Computed values

the Bethe-Salpeter equation (on r2SCAN's bands) gives sodium tetrafluorobromate (space group I4/mcm, no. 140) a Bethe-Salpeter binding energy Eb of the first singlet exciton of 3.324 eV, a ΔEST of 858.2 meV, an energy difference ΔE between the first non-dark singlet state and the lowest singlet state of 2230 meV and an energy separation from S1 to the first bright excitonic state of 2241 meV. r2SCAN+rVV10 gives Cmcm SrSn(010) on Pn-3m Cu2O(111) (remark: this method failed a lab check: work of separation) a work of separation W_sep of 1.52 J/m2. r2SCAN with HSE06 band edges predicts that a substitutional fluorine impurity at the sulfur site (F_S) in spinel zinc thioaluminate (in the growth that favours it most) (remark: further charges may be stable) has a defect formation energy with EF halfway between the VBM and CBM of 0.91 eV. EAM (force field) predicts that TiMo4 intermetallic (space group R-3m, no. 166) has a lowest optical phonon frequency at Γ (imaginary shown as negative) of 167.6 cm⁻¹. PBEsol gives NaAlVO4 (space group I-4) a volume of 14.6 Å^3/atom. r2SCAN gives the palladium gold antimonide Pd9AuSb2 (space group P4/mmm, no. 123) a real part of the dielectric function at 633 nm of -8.2 and a dielectric loss factor ε″ at 633 nm wavelength of 26. SevenNet-l3i5 (machine-learned potential) predicts that a (10-10)-oriented surface of barium zirconium niobium oxide BaZrNb2O8 (space group P-3m1, no. 164) (5.1 Å film) has an E_surf of 1.58 J/m2. HSE06 gives La2ScAlO6 (space group C2/m) a CBM effective mass of 0.71 m0. r2SCAN predicts that CdZnSi2Ge2O10 (space group C2, no. 5) has a highest Γ-point phonon frequency of the simulation cell of 936.8 cm⁻¹. r2SCAN gives V5CoRu6 intermetallic (space group Cmmm, no. 65) a calculated bandgap of 0.00 eV. r2SCAN+rVV10 gives Ba3Sn2Sb4 (space group C2/m) a ratio of absorption cross-section to particle volume for a small sphere suspended in water at wavelengths of 400 to 700 nm of 12 μm²/μm³ and a ratio of absorption cross-section to particle volume for a small sphere suspended in water at wavelengths of 700 to 1350 nm of 4.2 μm²/μm³. r2SCAN predicts that Zn12InGa7 (space group R-3m) has a reflectivity at 450 nm of 88 %, a reflectivity at 550 nm of 88 %, a reflectivity at 633 nm of 87 % and a reflectivity at 650 nm of 87 %. r2SCAN+U predicts that UWO6 (space group P21) has a crystallographic density Dx of 6.79 g/cm3 and a decomposition energy (negative if stable) of 28 meV per atom. r2SCAN predicts that the manganese rhodium boride MnRhB2 (space group P21/c, no. 14) has a shear modulus of 121 GPa and an elastic modulus of 310 GPa. r2SCAN predicts that the gadolinium cobalt iodide Gd2Co2I (space group P-6m2, no. 187) has an abs(CQ) for I of 241 MHz and a highest NQR transition frequency for I of 72.4 MHz. SevenNet-l3i5 (machine-learned potential) gives cubic indium nitride (-4.5% biaxial strain in the (110) plane) a volume of 15.4 Å^3/atom. When unstrained InN (P63mc) is measured, the volume is 15.39 Å³/atom (diffraction). r2SCAN+rVV10 gives the barium iridium germanide Ba3Ir4Ge16 (space group I4/mmm, no. 139) an E_form of -0.40 eV per atom. r2SCAN+rVV10 predicts that the strontium zirconium arsenide SrZrAs2 (space group R3m, no. 160) has a reflectivity at 450 nm of 30 %, a reflectivity at 550 nm of 28 %, a reflectivity at 633 nm of 39 % and a reflectivity at 650 nm of 42 %. r2SCAN+rVV10 predicts that the (211) surface of MgTe (space group P42/mmc) has a valence band maximum below the vacuum level of 5.99 eV. rSCAN gives VCo3 (space group Pm-3m) a mean density of states in a window of roughly ±0.2 eV centred on EF of 0.653 states/eV per atom and a mean Fermi speed of 3.123 10⁵ m/s. r2SCAN gives Zr3CN2 (space group Cm, no. 8) (on the lattice of Nb3CN2) an e-ph coupling constant of 0.698 and an electron mean free path at room temperature of 3.203 nm. r2SCAN predicts that Nb4SiB (space group P4/mcc, no. 124) has a reflectivity at 450 nm of 53 %, a reflectivity at 550 nm of 56 %, a reflectivity at 633 nm of 59 % and a reflectivity at 650 nm of 60 %. MACE-MPA-0 (machine-learned potential) gives the potassium silver iridium chloride K2AgIrCl6 (space group P-3m1, no. 164) (+1% uniaxial strain along [1-100]) a strain energy Es of 0.156 meV per atom and a σ (uniaxial, tension positive) of 0.176 GPa. r2SCAN gives NbRh2Al3 intermetallic (space group P4/mmm, no. 123) a shear modulus of 97.4 GPa, an elastic modulus of 249 GPa, a Poisson's ratio of 0.28, a crystallographic density Dx of 7.32 g/cm3, an inverse volume compressibility of 187 GPa and a Ranganathan–Ostoja-Starzewski anisotropy index of 0.32. r2SCAN+rVV10 with HSE06 band edges gives interstitial hydrogen (H_i) in rubidium dysprosium sulfide RbDyS2 (space group R-3m, no. 166) (in the growth that favours it most) an E_form at the VBM (q = +1) of 0.09 eV and an E_form at the VBM (q = -1) of 4.19 eV. r2SCAN+U gives Fe2ScO5B (space group Pbam, no. 55) a stiffness matrix element C44 of 33.7 GPa, a stiffness matrix element C55 of 51.8 GPa and a stiffness matrix element C66 of 80.2 GPa. r2SCAN predicts that the manganese silver gallium telluride MnAgGa2Te4 (space group I-42m, no. 121) has an E_form of -0.33 eV per atom. r2SCAN gives Y4Zn2S (space group C2/m) a stiffness matrix element C11 of 82.7 GPa, a stiffness matrix element C12 of 54.7 GPa, a stiffness matrix element C13 of 49.0 GPa, a stiffness matrix element C22 of 110 GPa, a stiffness matrix element C23 of 32.5 GPa and a stiffness matrix element C33 of 118 GPa. r2SCAN gives Mn4Pd intermetallic (space group Immm, no. 71) an average energy of a set of vacancies of 1.50 eV. r2SCAN+rVV10 with HSE06 band edges predicts that RbO(011) with a Sb2S3(100) overlayer has a VBO (Sb2S3 relative to RbO) of -0.97 eV and a CBO (Sb2S3 relative to RbO) of -2.69 eV. HSE06 predicts that a (001)-oriented surface of Co2Pt3Ni4 intermetallic (space group C2/m, no. 12) (11.1 Å film) (remark: doubtful: it includes the strain energy of another functional's geometry) has an E_surf of 1.65 J/m2. HSE06 predicts that N vacancy in amorphous Si2N2O (mean over sites) (remark: this method missed its lab check in oxides; a learned potential made the glass) has a vertical (Franck–Condon) 0 → -1 transition level above the VBM of 4.36 eV, a vertical (Franck–Condon) -1 → 0 transition level above the VBM of 1.49 eV and an Ec − E_vert(-1→0) of 3.17 eV.